{"formula": "Mg3CdF8", "sg": "Cmmm", "case": "+4.5% uniaxial strain along [100]", "xc": "WC", "calculated E_gap [eV]": 4.84}
{"formula": "CdZnSn2O6", "sg": "R3, #146", "case": "46% unlike-species pairs, R3 ordering", "xc": "PBEsol0", "calculated E_gap [eV]": 3.30}
{"formula": "AgGaGeSe4", "sg": "I-4", "xc": "DFT-HSE06", "calculated E_gap [eV]": 2.29, "lab value": "Ag0.5Ga0.5Ge0.5Se2 (alloy, I-42d): band gap 1.86 eV"}
{"formula": "4H-ZnSe", "xc": "HSE06@PBE", "calculated E_gap [eV]": 2.34, "lab value": "ZnSe (F-43m): band gap 2.58 eV (298 K)"}